formula, symmetry, case, functional, calculated band gap E_g [eV], lab value
TeO1.75S0.25, P41212, random alloy, HSE, 3.07, -
Rb2MnGeS4, I-42m, on the lattice of Rb2MnSnS4, HSE, 3.17, -
K3Ca(AsO4)2, C2/m, -, HSE, 2.73, -
tetragonal Cr2Pu3N6, "I4/mmm, #139", -, r²SCAN, 0.00, -
tetragonal Tl2PtBr5Cl, "I4mm, #107", -, DD-r2SCANH, 2.69, -
cubic Ra2PbSbO6, "Fm-3m, #225", -, r²SCAN, 0.00, -
Y2PN2, I4/mmm, on the lattice of U2PN2, HSE, 0.00, -
monoclinic RbTlBeCl4, "P21/m, #11", -, HSE, 5.70, -
hexagonal BiHg3Se3SBr, "P63mc, #186", -, r2SCAN+rVV10, 1.43, -
monoclinic SrLaNiRuO6, "Pc, #7", -, HSE, 2.65, -
rhombohedral PbSnZn2Se4, "R3m, #160", -, LDA, 0.00, -
tetragonal Nb5Ag, "P4/mmm, #123", keeping the Nb5Cu lattice, HSE, 0.00, -
monoclinic CaPb2CdTe4, "P2/m, #10", -, HSE, 0.18, -
wurtzite InP, P63mc, -1.6% biaxial strain in the (11-20) plane, DSH, 1.53, "InP (P63mc): band gap = 1.42 eV (nanostructure, 300 K, photoluminescence)"
cubic Y2MgO4, "Fd-3m, #227", -, HSE, 5.43, -
orthorhombic Hg2Mg3S2Te3, "Imm2, #44", -, HSE, 1.11, -
orthorhombic CsBi3Se5, "Pnma, #62", lattice parameters and atomic positions from r2SCAN+rVV10, an optimally tuned hybrid with r2SCAN's spin-orbit coupling, 1.01, -
orthorhombic SrSbF5, "Pbcm, #57", -, HSE, 6.19, -
RhPd6Cu, P4/mmm, -, HSE, 0.00, -
monoclinic LaAtCl2, "P21/m, #11", -, r2SCAN+rVV10, 2.70, -
tetragonal Zr2Si, "I4/mmm, #139", -, HISS, 0.00, "Zr2Si (tetragonal, I4/mcm): band gap = 0 eV (metallic, no gap)"
orthorhombic NH4Li2Be2F7, "Pnma, #62", -, r²SCAN, 8.15, -
tetragonal Ag2GaBO4, "I-4, #82", -, HSE, 2.07, -
triclinic AgMn(PO4)2, "P-1, #2", -, HSE, 0.88, -